Computed values

| Crystal | Symmetry | System | Functional | Remark | Top optical phonon [cm⁻¹] | measured |
|---|---|---|---|---|---|---|
| Ba2InTaS6 | P21/c | - | r2SCAN meta-GGA | without LO-TO splitting | 407 | - |
| Fe2BiSbO8 | Immm | +1.6% uniaxial strain along [100] | r2SCAN meta-GGA | without LO-TO splitting | 702 | - |
| TiPtNiGa | F$\bar{4}$3m | - | PET-OMat-S (machine-learned potential) | without LO-TO splitting | 213 | - |
| ordered AlP$_{0.25}$Sb$_{0.75}$ | I$\bar{4}$2m | - | vdW-DF2 | without LO-TO splitting | 348 | - |
| monoclinic CsZn2I5 | No. 5 | - | DFT (PBEsol) | without LO-TO splitting | 208 | - |
| Al$_4$PAs$_2$Sb | I$\bar{4}$2m | under uniaxial strain of +3% in the [100] direction, other dimensions fixed | PET-OMat-S (machine-learned potential) | without LO-TO splitting | 377 | - |
| Sr$_4$Sb$_6$O$_{19}$ | I23 | - | r2SCAN meta-GGA | without LO-TO splitting | 782 | - |
| Al$_2$NP | R3m | pressurized to 5 GPa | DFT (PBEsol) | without LO-TO splitting | 667 | - |
| Pr$_2$Cu$_2$O$_5$ | Pbam | - | r2SCAN meta-GGA | without LO-TO splitting | 652 | - |
| beta-Sn | I41/amd | +1% uniaxial strain along [001], other dimensions held | r2SCAN meta-GGA | without LO-TO splitting | 125 | unstrained Sn (beta-Sn, body-centred tetragonal, I41/amd): highest zone-centre phonon = 125.1 cm⁻¹ (300 K, Raman scattering) |
| Mg4SnSiO8 | P3m1 | - | rigid-ion Morse (force field) | without LO-TO splitting | 888 | - |
| Sc6IrTe2 | P-62m | - | r2SCAN meta-GGA | has imaginary modes; without LO-TO splitting | 270 | - |
| Cu2ZnIn2Se3S2 | Cm | - | r2SCAN meta-GGA | without LO-TO splitting | 333 | - |
| SrAg$_2$S$_2$ | P$\bar{3}$m1 | - | r2SCAN meta-GGA | without LO-TO splitting | 259 | - |
| BaLi$_4$Bi$_2$ | R$\bar{3}$m | - | PET-OMat-S (machine-learned potential) | without LO-TO splitting | 338 | - |
| Cu$_4$Si | I4/m | - | DFT (PBEsol) | without LO-TO splitting | 276 | - |